Computed values

Au5Pt3 (space group P4/mmm) was studied in MACE-MPA-0 (machine-learned potential), where its cell volume per atom equals 17.1 Å³/atom.
Within r²SCAN+rVV10, CuYBaSe3 (space group Cmcm, No. 63) is found to have a cell volume per atom of 25.5 Å³/atom.
lead telluride (PbTe) (space group P6_3/mmc, No. 194) (-0.8% [11-20] uniaxial strain) was studied in DFT (LDA), where its cell volume per atom equals 33.1 Å³/atom. Experimentally, unstrained PbTe (Fm-3m) has a volume of 29.18 Å³/atom (diffraction).
Within optB86b-vdW, Cu2GeSb2S6 (space group P1, No. 1) (nonmagnetic calculation) is found to have a cell volume per atom of 23.6 Å³/atom.
Zr6GaSn (space group Pm-3) was studied in DFT (r2SCAN), where its cell volume per atom equals 21.6 Å³/atom.
MnCo2B4 (space group Immm) (spins up-down-up-down) was studied in DFT (PBEsol), where its cell volume per atom equals 7.5 Å³/atom.
Within MEAM (force field), L12 Co3Ti ((111) biaxial strain, ε = -2.4%) is found to have a cell volume per atom of 11.3 Å³/atom. Experimentally, unstrained Co3Ti (Pm-3m) has a volume of 11.80 Å³/atom (diffraction).
Within DFT (r2SCAN), Cs2Sr2PBi (space group P4mm, No. 99) ((100) biaxial strain, ε = -1.5%) is found to have a cell volume per atom of 43.6 Å³/atom.
CoVSi (space group R-3m, No. 166) was studied in DFT (PBEsol), where its cell volume per atom equals 13.2 Å³/atom. Experimentally, CoVSi (Pnma) has a volume of 12.23 Å³/atom (293 K, diffraction).
Al4AgIrSc2 (space group Amm2, No. 38) ((010) biaxial strain, ε = -1%) was studied in DFT (PBEsol), where its cell volume per atom equals 17.1 Å³/atom.
CuPt2Zr (space group Pmmn, No. 59) was studied in DFT (r2SCAN), where its cell volume per atom equals 15.7 Å³/atom.
Within DFT (r2SCAN), SrCu2F8 (space group I422) is found to have a cell volume per atom of 14.6 Å³/atom.